Computed values

Calculations on monoclinic Co1 Ge2 Lu2 (space group C2/m) with DFT-r2SCAN (remark: metallic, and in good metals electrons carry most of the heat) yield a bulk modulus divided by modulus of rigidity of 1.56, a longitudinal elastic wave velocity (v_l) of 4.36 km s⁻¹, a shear-wave speed c_s of 2.56 km s⁻¹, a mean sound velocity v_m of 2.84 km s⁻¹, a Debye temperature of 321 K and a minimal lattice thermal conductivity (k_min) of 0.76 W/m·K.

With DFT-HSE06, we obtain for monoclinic cobalt arsenate (space group P2₁/c) a calculated E_g^dir of 3.66 eV.

Calculations on monoclinic Bi5 O12 Ru2 (space group C2/m) with r²SCAN+rVV10 yield a calculated density of 8.83 g/cc and a cohesive energy per atom of 4.46 eV/atom.

Calculations on orthorhombic Ba1 Mg2 Zn6 (space group Immm) with DFT-r2SCAN yield a spectral width of the indefinite-permittivity range of 0.00 eV and an average interband dielectric loss factor ε″ over the 800–2500 nm band of 43.

With DFT-HSE06, we obtain for orthorhombic Ce2 O6 Pa1 (space group Immm) a size of the largest magnetic moment inside any cerium atomic sphere of 0.50 μB.

With r²SCAN shifted to the HSE06 gap, we obtain for monoclinic Li1 O6 Sc1 Si2 (space group P2₁/c) a refractive index n at 23° from [100] (λ = 589 nm) of 1.68, an index of refraction along b at a wavelength of 589 nm of 1.69 and a refractive index (589 nm, 35° from c) of 1.69. In experiments on Li1 O6 Sc1 Si2 (C2/c), the refractive index is 1.702 (at 589 nm, least principal value, optical measurement).

With DFT-r2SCAN, we obtain for monoclinic lithium samarium molybdate (space group P2/c) a lattice contribution to the thermal conductivity at 300 K, maximized over direction (Boltzmann equation, r2SCAN functional) of 1.48 W/m·K.

Calculations on Na5LiO2Se (space group P4/mmm) with r²SCAN shifted to the HSE06 gap yield an ordinary refractive index at 589 nm of 1.91 and a refractive index at 589 nm for light polarized along c of 1.87.

Calculations on 1T-palladium diselenide (space group P3̄m1) with r²SCAN+rVV10 yield an ε′(633 nm) of -9.2 and an imaginary permittivity ε″ at 633 nm of 31.

Calculations on antifluorite beryllium carbide with PET-MAD (a learned potential that was trained on r²SCAN), at its own relaxed structure and not DFT's yield a formation enthalpy of -0.29 eV/atom. As measured, Be2C (Fm-3m) has a formation enthalpy of -117.2 kJ/mol (298 K).

With DFT-r2SCAN, we obtain for hexagonal Sb1 Sn3 Zr5 (space group P6₃/mcm) a shear elastic modulus of 69.5 GPa, a modulus of elasticity of 173 GPa, a Poisson's ratio of 0.24, a calculated density of 7.69 g/cc, a bulk modulus of 111 GPa and a Ranganathan–Ostoja-Starzewski anisotropy index of 0.03.

Calculations on trigonal Eu2 O2 S2 V1 Zn1 (space group P3m1) with DFT-r2SCAN yield an average partial charge on europium by Bader partitioning of 1.58 e, an average partial charge on zinc by Bader partitioning of 1.03 e, an average partial charge on vanadium by Bader partitioning of 1.26 e, an average partial charge on oxygen by Bader partitioning of -1.40 e and an average partial charge on sulfur by Bader partitioning of -1.32 e.

Calculations on N on O's site in Sr2ZrO4 (space group Pbam) (site 4g at 0.21 0.05 0) with r²SCAN with HSE06 band edges (remark: further charges may be stable) yield a trap level E_t − E_v (3+/2+) of 0.98 eV, a trap depth E_c − E_t (3+/2+) of 4.13 eV, a trap level E_t − E_v (2+/0) of 1.49 eV, a trap depth E_c − E_t (2+/0) of 3.62 eV, a trap level E_t − E_v (0/-) of 2.01 eV and a trap depth E_c − E_t (0/-) of 3.10 eV.

With DFT-r2SCAN, we obtain for orthorhombic Ca2 Ge5 Pt3 (space group Cmc2₁) a number of electrons in occupied 5d states per Pt atom of 9.0, a band center ε_5d − E_F of occupied Pt states of -3.93 eV, a number of electrons in occupied 4s states per Ge atom of 1.6, a band center ε_4s − E_F of occupied Ge states of -8.65 eV, a number of electrons in occupied 4p states per Ge atom of 2.9 and a band center ε_4p − E_F of occupied Ge states of -3.55 eV.

With DFT-r2SCAN, we obtain for orthorhombic Fe2 Pd1 Pt1 (space group Cmmm) a plasma frequency of 6.31 eV, an rms band velocity at the Fermi level of 6.00 ×10⁵ m/s, a ρλ of 9.00 ×10⁻¹⁶ Ω m², a lowest plasma frequency ω_p of 5.94 eV, an ω_p,max of 6.68 eV and a ρ_0λ along the best axis of 7.44 ×10⁻¹⁶ Ω m².

With DFT-r2SCAN, we obtain for monoclinic C2 Gd1 O6 Tl1 (space group C2/c) a minimum carbon–oxygen bond distance d_min of 1.26 Å, a minimum gadolinium–oxygen bond distance d_min of 2.32 Å and a minimum thallium–oxygen bond distance d_min of 2.85 Å.

Calculations on RbBePO4 (space group Pna21) with r²SCAN shifted to the HSE06 gap yield a refractive index n along [100] at λ = 589 nm of 1.58, an index of refraction along b at a wavelength of 589 nm of 1.57 and a refractive index at 589 nm for light polarized along c of 1.57.

With OFR2, we obtain for orthorhombic Al3 As2 In1 N2 (space group Cmm2) (remark: doubtful: it relaxed to a cell whose proportions differ from the given one's by over 8%) a N(E) within ~0.2 eV of E_F of 0.154 states/eV per atom.

Calculations on Li2CeMgSe4 (space group P2/m) with DFT-r2SCAN yield a mean Bader atomic volume of lithium of 4.0 Å3, a mean Bader atomic volume of cerium of 19.0 Å3, a mean Bader atomic volume of magnesium of 6.3 Å3 and a mean Bader atomic volume of selenium of 36.3 Å3.

With r²SCAN + SOC, we obtain for orthorhombic Ba3 Cl2 Cu2 O4 (space group Pmma) a magnetocrystalline anisotropy energy of 0.13 meV per magnetic atom.

With DFT-r2SCAN, we obtain for tetragonal Cr1 Ni2 Pt1 (space group P4/mmm) a lightness (L*) of 87, a CIE 1976 a* coordinate of -3, a CIELAB b* of 2 and a CIELAB chroma of 4.

With r²SCAN + SOC, we obtain for monoclinic Cr1 O6 Sn1 Sr2 (space group C2/m) a spin magnetization μ₀M of 0.19 T.

With DFT-r2SCAN, we obtain for hexagonal Be1 La3 S7 Sc1 (space group P6₃) (at T = 600 K) a median mean free path Λ of thermal energy carriers of 17 nm, a median group speed of heat-conducting phonon modes of 2.4 km s⁻¹ and a median lifetime of heat-carrying phonons of 6.3 ps.

With DFT-PBEsol, we obtain for ScPS2Se2 (space group C2) a lowest ω_opt(Γ) (< 0 if imaginary) of 58.36 1/cm.

With DFT-HSE06, we obtain for B on Mg's site next to Ti on Mg's site in MgO (space group Fm-3m) (remark: B_Mg–Ti_Mg can rearrange into a lower defect; another spin is within 0.1 eV) a M_tot (q = 0) of 1 μB.

Calculations on rhombohedral Li16 N8 O1 Ta2 (space group R3̄) with DFT-r2SCAN yield a splitting of the top two valence bands of 0.00 eV.

Calculations on monoclinic lithium metavanadate (space group Cm) with HSE06+BSE yield an E_B of the lowest-lying direct exciton of 2.636 eV and a first bright exciton energy E_X of 2.844 eV.

With r²SCAN+rVV10, we obtain for tetragonal Br1 Cl14 P3 (space group I4/m) a splitting of the top two valence bands of 0.00 eV.

With r²SCAN+rVV10, we obtain for the ThTe(111) [Pm3̄m]/Nb₄AlC₃(0001) [P6₃/mmc] interface a work of separation W_sep of 2.61 J/m², a minimum interfacial distance of 2.56 Å and a ΔΦ (ThTe relative to Nb₄AlC₃) of -1.78 eV.

With r²SCAN+rVV10, we obtain for hexagonal As2 Ba3 Na3 Sb1 (space group P6̄2m) a number of electrons in occupied 4s states per As atom of 1.8, a centroid of the occupied As 4s PDOS (E_VBM = 0) of -8.94 eV, a number of electrons in occupied 4p states per As atom of 4.9 and a centroid of the occupied As 4p PDOS (E_VBM = 0) of -0.93 eV.

Calculations on trigonal Be2 Ca1 P2 (space group P3̄m1) (at T = 600 K) with DFT-r2SCAN yield an intragranular κ_lat along the a axis (grain size 100 nm) of 9.4 W/m·K, a single-grain lattice thermal conductivity κ_l (b axis, 100 nm grain) of 9.4 W/m·K and a lattice thermal conductivity κ_L of an individual 100 nm crystallite along the c axis of 5.7 W/m·K.

With r²SCAN+rVV10, we obtain for C16H16 (space group P21/c) a cell volume per atom of 8.2 Å³/atom. In experiments on C16H16 (P21/c), the volume is 8.82 Å³/atom (296 K, diffraction).